With r²SCAN+rVV10 with HSE06 band edges, we obtain for LiYF4 (101) covered by Ag (001) a Schottky barrier to the conduction band of 3.89 eV.
With DFT (r2SCAN), we obtain for AgBi3O10P2 (space group P1, no. 1) a ΔEf of -1.8 eV atom⁻¹.
With DFT-PBEsol, we obtain for MoTi3C3N(11-20) surface (space group R3m, no. 160) (7.6-Å-thick slab) a N(E) within ~0.2 eV of EF of 0.418 states/eV per atom.
Calculations on Ca3F7 (space group C2/m, no. 12) with DFT (r2SCAN) yield an elastic tensor component C11 of 134 GPa, an elastic tensor component C12 of 74.8 GPa, an elastic tensor component C13 of 35.5 GPa, an elastic tensor component C22 of 139 GPa, an elastic tensor component C23 of 56.2 GPa and an elastic tensor component C33 of 73.8 GPa.
With r²SCAN+U, we obtain for V2P2O7 (space group C2/m) an electric field gradient Vzz at V of 1.77 ×10²¹ V/m², an asymmetry parameter η of the V EFG tensor of 0.03, a magnitude of the V quadrupole coupling constant of 2.22 MHz, a max. NQR freq. (V) of 0.476 MHz, an electric field gradient Vzz at P of 6.55 ×10²¹ V/m² and an asymmetry parameter η of the P EFG tensor of 0.02.
With DFT-PBEsol, we obtain for OsNbAs (space group F-43m, no. 216) an average volume per atom of 18 Å³ per atom.
When SnGe3Te4 (alloy, R3m) is measured, the bulk modulus is 34 GPa (resonant ultrasound spectroscopy at room temperature). Calculations on SnGe3Te4 (space group R3m, no. 160) with r²SCAN+rVV10 yield a slope of Eg versus pressure of -94.5 meV/GPa, a theoretical slope of Eg versus the natural logarithm of volume of 3.00 eV, a theoretical aV (lowest direct gap) of 3.00 eV and a bulk modulus of 31.8 GPa.
With PBEsol+DMFT, we obtain for Ti4Ni2P3 (space group Amm2) a theoretical bandgap energy of 0.0 eV.